With r²SCAN+rVV10, we obtain for Cd3P2 (cadmium phosphide) (P4_2/nmc) an elastic shear modulus of 25 GPa and an elastic modulus of 67 GPa. Calculations on Sr2Ni3 (P-3m1) with r2SCAN yield a crystal density of 4.66 g cm⁻³, an energy relative to the most stable decomposition products of -19 meV atom⁻¹, an energy of cohesion of 3.56 eV/atom and a density of states at the Fermi level of 0.64 per eV per atom. Calculations on K2NiTe2 (Immm) with r²SCAN+rVV10 yield a crystal density of 4.27 g cm⁻³, an energy relative to the most stable decomposition products of 36 meV atom⁻¹ and an energy of cohesion of 3.14 eV/atom. With r2SCAN, we obtain for Pt4PbAs4P2 (Cc) a crystal density of 10.88 g cm⁻³, an energy relative to the most stable decomposition products of 15 meV atom⁻¹, an energy of cohesion of 4.56 eV/atom and a density of states at the Fermi level of 0.08 per eV per atom. When YNiSb (F-43m) at ambient pressure is measured, the thermal conductivity is 2.3 W/(m K) (300 K, lattice part). With PBEsol, we obtain for half-Heusler YNiSb (at 1 GPa) a lowest zone-center optical phonon frequency (negative if imaginary) of 176.4 cm⁻¹, a Tr(κL)/3 at 300 K of 10.14 W/mK and an average κL at 300 K (isotopically pure) of 10.43 W/mK. Calculations on O (C2/m) with r²SCAN+D4 yield a ΔHf of 0.10 eV/atom. Calculations on Ba2SeI2 (R-3m) with HSE06 yield a calculated minimum direct band gap of 3.96 eV. Calculations on YPt3P (P4mm) with PBEsol yield an electrical resistivity anisotropy ratio (max/min) of 1.20, a minimum eigenvalue of the electron-phonon resistivity tensor ρe-ph at 300 K of 27.60 micro-ohm cm and an electrical resistivity of a square nanowire 8 nm wide at 300 K of 41.1 micro-ohm cm. With r2SCAN, we obtain for LiZnGe (P6_3mc) a bulk elastic modulus of 58 GPa. Calculations on UON (R-3m) with PBEsol yield a total magnetic moment per atom of 0.33 μB/atom. Calculations on Sr5Ag6Te2 (P-3m1) with r²SCAN+rVV10, from the Fermi surface yield a ⟨ωp⟩ of 3.76 eV. Calculations on MgZrN2 (I4_1/amd) with an optimally tuned hybrid (PBE-based, with a spin-orbit correction) yield a calculated difference between the minimum direct gap and the fundamental gap with the optimally tuned hybrid functional of 0.00 eV.